First-principles data

## Ba3CaRu2O9 (space group P-3m1)
r²SCAN shifted to the HSE06 gap results
n_⊥c (λ = 589 nm): 2.61
refractive index n in the crystallographic c direction at λ = 589 nm: 2.64

## K3Na3PbCl8 (space group R-3m)
r²SCAN shifted to the HSE06 gap + SOC results
n_⊥c (λ = 589 nm): 1.72
refractive index n in the crystallographic c direction at λ = 589 nm: 1.71

## C6H9N5Pd (space group P-1)
r²SCAN+rVV10 shifted to the HSE06 gap results
RI at 589 nm (vibration direction 6° from a): 1.60
index of refraction at 29° to the b-axis for a wavelength of 589 nm: 1.85
refractive index n for 589 nm light polarised at 15° to the c axis: 1.96

## Tl2MnCl5 (space group Cm)
r²SCAN+U+rVV10 shifted to the HSE06 gap results
RI (589 nm, ⊥ bc plane): 2.11
refractive index n along [010] at λ = 589 nm: 2.46
refractive index n in the crystallographic c direction at λ = 589 nm: 2.53

## VOF3 (space group Pca21)
r²SCAN+rVV10 shifted to the HSE06 gap results
real part of the refractive index for E ∥ a at 589 nm: 1.60
refractive index n along [010] at λ = 589 nm: 1.75
refractive index n in the crystallographic c direction at λ = 589 nm: 1.89

## KAgCrO4 (space group P21/m)
r²SCAN shifted to the HSE06 gap results
index of refraction at 589 nm almost perpendicular to the ab-plane: 1.98
refractive index n along [010] at λ = 589 nm: 2.15
RI at 589 nm (vibration direction 9° from a): 2.20

## Li3ReH6 (space group Cmc21)
r²SCAN shifted to the HSE06 gap results
real part of the refractive index for E ∥ a at 589 nm: 2.28
refractive index n along [010] at λ = 589 nm: 2.31
refractive index n in the crystallographic c direction at λ = 589 nm: 2.39

## Rb2YGaBr6 (space group P21/c)
r²SCAN+rVV10 shifted to the HSE06 gap results
RI at 589 nm (vibration direction 15° from a): 1.91
refractive index n for 589 nm light polarised at 48° to the c axis: 1.93
refractive index n along [010] at λ = 589 nm: 1.94

## CsSbF6 (space group R-3)
r²SCAN shifted to the HSE06 gap results
n_⊥c (λ = 589 nm): 1.44
refractive index n in the crystallographic c direction at λ = 589 nm: 1.45
experiment: refractive index 1.4 (powder, at 589 nm, in the basal plane, grain immersion in white light), refractive index 1.406 (powder, at 589 nm, along c, grain immersion in white light)

## RbSrBeBr5 (space group C2/c)
r²SCAN+rVV10 shifted to the HSE06 gap results
n (λ = 589 nm, E nearly ⊥ bc): 1.71
refractive index n for 589 nm light polarised at 3° to the c axis: 1.72
refractive index n along [010] at λ = 589 nm: 1.73

## Na2CaMgSb2 (space group Pmc21)
r²SCAN+rVV10 shifted to the HSE06 gap results
real part of the refractive index for E ∥ a at 589 nm: 3.74
refractive index n along [010] at λ = 589 nm: 3.60
refractive index n in the crystallographic c direction at λ = 589 nm: 3.63

## CeScI6 (space group P-31m)
r²SCAN+rVV10 shifted to the HSE06 gap results
n_⊥c (λ = 589 nm): 2.06
refractive index n in the crystallographic c direction at λ = 589 nm: 2.24

## BaPb2O2S (space group P21/m)
r²SCAN+rVV10 shifted to the HSE06 gap results
refractive index n along [010] at λ = 589 nm: 2.47
index of refraction at 589 nm almost perpendicular to the ab-plane: 2.57
RI at 589 nm (vibration direction 4° from a): 2.64

## Na2HgAuBr6 (space group P1)
r²SCAN+rVV10 shifted to the HSE06 gap results
index of refraction at 57° to the b-axis for a wavelength of 589 nm: 2.07
RI at 589 nm (vibration direction 37° from a): 2.28
refractive index n for 589 nm light polarised at 25° to the c axis: 2.35

## CaCuScTe3 (space group Pnma)
r²SCAN+rVV10 shifted to the HSE06 gap results
real part of the refractive index for E ∥ a at 589 nm: 3.50
refractive index n along [010] at λ = 589 nm: 3.90
refractive index n in the crystallographic c direction at λ = 589 nm: 4.23

## Cs4KReO6 (space group C2/m)
r²SCAN shifted to the HSE06 gap results
RI (589 nm, ⊥ bc plane): 2.04
refractive index n along [010] at λ = 589 nm: 2.05
refractive index n in the crystallographic c direction at λ = 589 nm: 2.06